crystal; space group; case; theory; remark; calculated band gap [eV]; observed
CdZnS2; I-42d; -; vdW-DF-cx; -; 1.41; -
LaTi0.625Y0.375O3; Pnma; random alloy; HSE06; -; 2.16; -
Co2OF3; Imma; -; HSE06; -; 2.36; -
LaScO3; Imma; -; GW (G0W0 from r2SCAN); -; 5.85; LaScO3 (Pnma): band gap = 6.0 eV (onset of optical conductivity)
CeCoFe2O6; Pnn2; -; r2SCAN+U; -; 1.56; -
Ti3Rh2Au2; I4/mmm; -; r2SCAN; -; 0.00; -
La2FeCuC; P4/mmm; -; r2SCAN; -; 0.00; -
NaSr4GeSe4; P-4; -; r2SCAN; -; 0.98; -
Ru2Ge3; Pbcn; -; HSE06; -; 0.87; band gap = 0.52 eV (orthorhombic, resistivity vs temperature)
C8H3BrO4Zn; P2_1/c; -; HSE06; -; 4.20; -
ScInS2; R3m; -; M06-SX; -; 1.09; -
PbZn5S6; P3m1; -; HSE06@PBE; -; 1.43; -
Sc3AsTe3; P2_1/m; -; HSE06; -; 0.00; -
Mg(N3)2; Fddd; -; HSE06; -; 5.66; -
Sr2MgH6; P-3m1; uniaxial [11-20] strain of +1%; mBEEF; -; 3.51; -
FeIr2Al4; I4/mmm; -; HSE06; -; 0.00; -
BeLi2SiTe4; I-4; -; LAK; -; 1.98; -
BaGaF5; P212121; -; GW (G0W0 from HSE06); -; 11.32; -
VPd5Si; P4/mmm; -; LDA+SOC; -; 0.00; -
Pb7STe6; R-3m; -; CAM-B3LYP; -; 3.23; -
AlSe; -; sheet, -1% biaxial strain in its plane; GLLB-SC; -; 3.47; -
post-perovskite MgGeO3; Cmcm; -; DSH; -; 6.06; MgGeO3 (Pbca): optical gap = 5.68 eV (polycrystal, 295 K, diffuse reflectance)
Ti2CoCu; P4/mmm; at the lattice parameters of Ti2CoAu; PBEsol; doubtful: it relaxed to a cell whose proportions differ from the given one's by over 8%; 0.00; -
RbNa3(NO3)4; R32; -; r2SCAN; -; 3.45; -
ZrV2C2; R-3m; at the lattice parameters of TaV2C2; r2SCAN; -; 0.00; -
Cd2SeTe; P4/mmm; -; LDA; -; 0.00; -
Lu4FeMg3; P4/mmm; -; HSE06; -; 0.00; -
Hg5Se4Te; R3m; +3% biaxial strain in the (0001) plane, other dimensions held; AM05; -; 0.00; -
Li6MgTe4; R-3m; -; HSE06; -; 2.92; -
Zr4Ag4Al3Ga; Imm2; -; r2SCAN+SOC; -; 0.00; -
Cu2Au2Sn; P4/mbm; -; HSE06; -; 0.00; -
Hf2Rh6C; Fm-3m; -; PBEsol+DMFT; -; 0.00; -